DFT results

tetragonal C₂ZnN₂ (space group I4̄2d, #122), at 8 GPa by HSE06+D3 => computed band gap 6.3 eV
YScN2 (space group R-3m), (10-10) surface, 3.8 Å film by HSE12 => computed band gap 2.6 eV
monoclinic FeRuP₄ (space group P2/m, #10) by HSE06 => computed band gap 1.1 eV
Li2ZnSnS4 (space group Pmn21) by HSE06 => computed band gap 3.0 eV; vs experiment: Li2ZnSnS4 (Pc): band gap = 2.87 eV (powder, diffuse reflectance)